Simulation summary

According to r2SCAN+U and HSE06, Mn2Mo3O8 (P63mc) has a largest shear thickness coupling k2 of 0.8 %, a largest clamped film e31f of 0.24 C/m² and a largest harvesting figure of 0.4 GPa.
At the r2SCAN+rVV10 with HSE06 band edges level, tetragonal NbP(001)/cubic AlAs(110) (remark: this method failed a lab check: a barrier's change between two metals on one substrate) shows an electron barrier of 1.04 eV and a hole barrier of 0.943 eV.
According to r2SCAN, the Ti₆Si₂P (112̄1) surface (P6̄2m) (TiP-terminated, with Ti beneath) has a work function of 3.6 eV.
At the ωB97X level, Ga8P5Sb3 (Pm) shows a calculated smallest direct gap of 4.698 eV.
At the HSE06 level, GeO2 (C2/m) shows a calculated least direct gap of 4.14 eV, a density of 6.07 g/cm³ and an energy above competing phases of 25 meV/atom. When GeO2 (amorphous) is measured, the density is 3.62 g/cm³. When GeO2 (rutile, P42/mnm) is measured, the band gap is 4.68 eV (10 K, optical absorption).
According to r2SCAN, InAl4P5 (Cmc21) has a bulk modulus of 86 GPa.
According to r2SCAN, Sc6RhAu5 (Cmmm) has a shear modulus of 38.4 GPa, a Young's modulus of 104 GPa, a Poisson ratio of 0.35, a density of 9.91 g/cm³ and a hydrostatic bulk modulus of 118 GPa.
At the r2SCAN+rVV10 level, BaGaAlTe4 (P4/nbm) (at 300 K) shows a cubic forces at classical thermal displacements percent of harmonic of 20, a four phonon percent of heat carrying phonons scattering of 8 and a tunnelling percent of conductivity of 4.
According to r2SCAN+rVV10, Na₃VO₂(HIO₆)·5H₂O (P1̄) has a mean electron mass of 33.00 electron masses.
According to r2SCAN, Ho3TaO7 (C2221) (at 300 K) has a median free path (heat carriers) of 26 nm, a median speed (heat carriers) of 2.6 km/s and a median lifetime (heat carriers) of 10 ps.
At the r2SCAN+rVV10 level, cuprite Cu₂O(110) on a monoclinic SrSiO₃(100) substrate shows a work of separation of 1.09 J/m², a shortest distance across of 1.79 Å and an interface dipole of 2.33 eV.
At the r2SCAN level, Ir₂MgGe (Cmcm) shows an interband ε2 (0.5 eV) of 78, an interband ε2 (0.75 eV) of 31, an interband ε2 (1 eV) of 19, an interband ε2 (1.25 eV) of 12, an interband ε2 (1.5 eV) of 17 and an interband ε2 (2 eV) of 16.
According to r2SCAN+rVV10 with HSE06 band edges, Cmc21 SrBi2Ta2O9(100) on Fd-3m Si(100) has a valence offset (film less substrate) of -2.01 eV and a conduction offset (film less substrate) of 0.611 eV.
According to HSE06, CrMnCoO₄ (Imma) has a calculated band gap of 2.9 eV.
According to r2SCAN+rVV10, Ni₂W (Cmcm) has a volume of 12 Å³ per atom.
At the r2SCAN+U level, MgVO3 (Cmcm) (at 600 K) shows a frequency below which heat is carried (50%) of 73 cm-1 and a frequency below which heat is carried (90%) of 491 cm-1.
At the r2SCAN level, InAu₄Sc₅ (P4/mmm) shows a nearest neighbours (Sc–Au) of 2.91 Å and a nearest neighbours (Sc–In) of 3.11 Å.
At the r2SCAN level, dicopper oxide (Cu₂O) (I4₁/amd) shows a mean on site force constant (Cu) of 137 N/m and a mean on site force constant (O) of 218 N/m.
At the r2SCAN level, Mn2V3O8 (P63mc) shows a bulk modulus of 148 GPa.
At the r2SCAN+U level, FeSrF₆ (R3̄m) shows a field gradient Vzz (F) of 13.7 ×10²¹ V/m² and a field gradient's asymmetry (F) of 0.32.
At the r2SCAN level, indium sulphide (In₂S₃) (R3̄c) (+1.5% uniaxial strain along [0001], other dimensions held) shows a mean electron mass of 0.10 electron masses.
According to r2SCAN, Na₂BF₅ (I4₁/amd) has an electron density of states mass of 0.65 m_e, an effective density of conduction states at 300 K of 1.3e+19 per cm³, a distance to the next conduction band of 2.95 eV, a hole density of states mass of 48 m_e, an effective density of valence states at 300 K of 8.4e+21 per cm³ and a distance to the next valence band of 0.00 eV.
According to r2SCAN, NaP₅ (Pnma) has an elastic constant (C11) of 79.7 GPa, an elastic constant (C12) of 11.2 GPa, an elastic constant (C13) of 38.8 GPa, an elastic constant (C22) of 146 GPa, an elastic constant (C23) of 7.5 GPa and an elastic constant (C33) of 47.5 GPa.
At the r2SCAN+rVV10 level, Fe2P-type Pd₂Si(0001) on a lorándite TlAsS₂(101̄) substrate shows a shortest distance across of 2.14 Å and an interface dipole of 0.435 eV.